Simulation summary

formula, space group, theory, calculated energy gap [eV], measured
triclinic thallium scandium aluminum fluoride TlScAlF7, "P-1, #2", hybrid DFT (HSE06), 5.56, -
monoclinic thallium titanium oxide Tl2TiO3, "P2_1/m, #11", hybrid DFT (HSE06), 2.91, -
tetragonal indium gallium aluminum nitride InGaAl2N4, "I-4, #82", DFT-PBE, 2.11, -
orthorhombic bismuth tellurobromide, "Pnma, #62", r2SCAN+rVV10, 1.26, BiTeBr (CdI2 type): band gap 0.6 eV (approximate)
trigonal zirconium monoiodide, "P-3m1, #164", rev-vdW-DF2, 0.00, -
LiBeB4N5, Cmcm, hybrid DFT (HSE06), 5.20, -
CsAc2CuSe4, Cmcm, hybrid DFT (HSE06), 2.02, -
tetragonal lanthanum dicarbide, "I4/mmm, #139", rev-vdW-DF2, 0.00, "band gap 0 eV (a metal, no gap)"
orthorhombic potassium trichlorocuprate(I), "Pnma, #62", hybrid DFT (HSE06), 4.07, -
rock-salt MnO, Fm-3m, hybrid DFT (HSE06), 2.97, band gap 3.7 eV
KBaYF6, F-43m, hybrid DFT (HSE06), 8.12, -
tetragonal potassium lanthanum fluoride, "I4_1/amd, #141", DFT (r2SCAN), 7.25, -